DFT results

Q: What does DFT-r2SCAN give for rock-salt MgS (space group Fm-3m)?
A: The mean linear thermal expansion coefficient at 300 K is 14.92 10⁻⁶/K, the mean Grüneisen parameter at 300 K is 1.700, the heat capacity at constant pressure at 300 K is 45.90 J/(mol K) and the entropy at 298.15 K is 49.68 J/(mol K).
Experiment gives it a linear thermal expansion coefficient of 14.6 10⁻⁶/K (cubic), a heat capacity of 45.6 J/(mol K) (298.15 K, evaluated compilation) and a standard entropy of 50.33 J/(mol K) (298.15 K).

Q: What does DFT-r2SCAN give for tetragonal KMnP (space group P4/nmm, tetragonal)?
A: The isochoric heat capacity (50 K) is 18.9 J/(mol K), the isochoric heat capacity (100 K) is 45.3 J/(mol K), the isochoric heat capacity (200 K) is 64.5 J/(mol K), the isochoric heat capacity (298 K) is 69.9 J/(mol K), the isochoric heat capacity (600 K) is 73.5 J/(mol K) and the isochoric heat capacity (1000 K) is 74.4 J/(mol K).